{"formula": "B20 AlPt", "xc": "optB88-vdW", "theoretical energy gap [eV]": 0.00, "observed": "band gap 0 eV (cubic chiral B20 (FeSi type), metallic, no gap)"}
{"formula": "Sc4Pd3Cu", "sg": "P4/mmm", "xc": "DFT (r2SCAN)", "nearest-neighbour Sc–Cu distance [angstrom]": 2.82, "nearest-neighbour Sc–Pd distance [angstrom]": 2.83}
{"formula": "Mg-Rh-Ga compound Mg₅Rh₆Ga", "sg": "Immm", "xc": "DFT (r2SCAN)", "ħω_p (intraband, unscreened) [eV]": 6.02, "lowest principal unscreened plasma frequency [eV]": 5.86, "lowest plasmon energy [eV]": 15.78, "−ε′/ε″ (633 nm)": 0.34, "solar absorptivity of the opaque material [%]": 34, "T_vis of a 10 nm film [%]": 35}
{"formula": "AuAg4In", "sg": "P-1", "xc": "vdW-DF2", "average DOS within approximately ±0.4 eV of the Fermi level [states/eV per atom]": 0.287}